What is the electron affinity of radon? It is zero or negative, since the atom doesn't bind an extra electron.

The electron affinity of the sulfur atom is 2.08 eV.

The measured electron affinity of fluorine is 3.40 eV.

The electron affinity of germanium is 1.23 eV.

The measured electron affinity of rhenium is 0.060 eV.

In the gas phase, silver has an electron affinity of 1.30 eV as a free atom.